crystal & symmetry & case & experimental value & functional & remark & top optical phonon [cm⁻¹] \\
\hline
GaAlO3 & P21/m & on the lattice of ScAlO3 & - & GGA-PBEsol & without LO-TO splitting & 728 \\
tetragonal silver indium selenide & - & +1% biaxial strain in the (110) plane & unstrained AgInSe2 (I-42d): highest zone-centre phonon 219 cm⁻¹ (single crystal, polarised far-infrared reflectivity at room temperature) & PET-OMat-S (machine-learned potential) & without LO-TO splitting & 189 \\
alpha-germanium nitride & - & - & Ge3N4 (Fd-3m): highest zone-centre phonon 856 cm⁻¹ (powder, Raman spectroscopy) & r²SCAN & without LO-TO splitting & 900 \\
Ca$_2$CoPO$_6$ & Fm-3m & - & - & r²SCAN & without LO-TO splitting & 802 \\
ZrAuZn$_2$ & F-43m & - & - & GGA-PBEsol & without LO-TO splitting & 190 \\
chalcopyrite ZnGeP2 & I-42d & - & highest zone-centre phonon 399 cm⁻¹ (optical phonon spectroscopy) & GGA-PBEsol & without LO-TO splitting & 386 \\
Ca$_3$LaPd$_4$ & P4/mmm & - & - & r²SCAN & without LO-TO splitting & 241 \\
HfZrNiSi₃ & No. 38 & keeping the HfTiNiSi₃ lattice & - & r²SCAN & without LO-TO splitting & 412 \\
ordered BeS$_{0.2}$Te$_{0.8}$ & R3m & +1% biaxial strain in the (10-10) plane & - & r²SCAN & without LO-TO splitting & 573 \\
Ba$_2$AgAuAs$_2$ & P-6m2 & - & - & HSE06 & without LO-TO splitting & 164 \\
Co8TiMn3Ga4 & Pm-3m & - & - & SevenNet-0 (machine-learned potential) & without LO-TO splitting & 263 \\
BaN2 & C2/c & - & - & PET-MAD-S 1.6 (machine-learned potential) & without LO-TO splitting & 1595 \\
ZnPd$_2$Cu & Fm-3m & - & - & GGA-PBEsol & without LO-TO splitting & 219 \\
V$_2$Ru & I4/mmm & - & - & LDA & without LO-TO splitting & 360 \\
V$_7$Mo & I4/mmm & - & - & GGA-PBEsol & without LO-TO splitting & 285 \\
K2Te3 & Pnma & - & - & r2SCAN+rVV10 & without LO-TO splitting & 160 \\